Q: What does DFT-HSE06 give for Na3ScAl2Se6 (space group #12)?
A: The calculated band gap E_g is 2.48 eV.

Q: What does DFT-r2SCAN give for Sr2ZrO2Se2 (space group #139)?
A: The calculated band gap E_g is 2.24 eV.

Q: What does DFT-HSE06 give for In2TaBr6 (space group #2)?
A: The calculated band gap E_g is 1.17 eV.

Q: What does DFT-HSE06 give for NaCl?
A: The calculated band gap E_g is 6.68 eV.
As measured, it has a band gap of 9.0 eV.

Task: estimate the DFT-HSE06 result for FeCoRh (space group #107).
Answer: calculated band gap E_g 0.00 eV

Task: estimate the r2SCAN+D4 result for BeCu2Cl4 (space group #121).
Answer: calculated band gap E_g 2.58 eV

Q: What does r2SCANh give for Ga3AlBP5 (space group R3m) (-0.75% uniaxial strain along [11-20])?
A: The calculated band gap E_g is 1.56 eV.

Q: What does DFT-HSE06 give for the (001) facet of Pd4Au (space group #71) (20.8 Å thick film)?
A: The calculated band gap E_g is 0.00 eV.